compound	symmetry	theory	remark	formation enthalpy [eV/atom]	experiment
Ni₃PdO	Pm3̄m, cubic	r2SCAN meta-GGA	-	-0.21	-
MnIr₂O₅	C2/m, monoclinic	r2SCAN+U	-	-1.25	-
NaMgRuCl₆	P3̄1c, trigonal	r2SCAN meta-GGA	-	-1.52	-
MgIn₁₄Sn	Amm2, orthorhombic	r2SCAN meta-GGA	-	0.00	-
CaYMg₃₀O₃₂	P4/mmm, tetragonal	r2SCAN meta-GGA	-	-2.92	-
CaPdAgPb₂	I4̄m2, tetragonal	PET-OMat-S (machine-learned potential)	-	-0.21	-
NOF	P2₁2₁2₁, orthorhombic	r2SCAN+rVV10	-	-0.51	-
YCu₃P	P4mm, tetragonal	PBEsol+SOC	doubtful: it includes the strain energy of another functional's geometry	-0.54	-
GaSiCN	P3m1, trigonal	DFT (PBEsol)	-	-0.47	-
PdSn₄	Ccce, orthorhombic	r2SCAN meta-GGA	-	-0.15	formation enthalpy -135 kJ/mol
Sc₂S	P3̄m1, trigonal	r2SCAN meta-GGA	-	-1.40	-
Ag2Zn5Ga	I4mm	r2SCAN meta-GGA	-	0.05	-